- Ba2CaWO6 (I4/m, 20 atoms per cell, diffraction): conventional cell volume (lab-measured) 296.2 Å³
- LaCu4P3 (P4/nmm, 16 atoms per cell, 90 K, diffraction): conventional cell volume (lab-measured) 246.3 Å³
- TiNi3 (DO24, P63/mmc, Z = 4): conventional cell volume (lab-measured) 186 Å³
- Ba2MgReO6 (Fm-3m, Z = 4, 295 K, powder X-ray diffraction): conventional cell volume (lab-measured) 528.5 Å³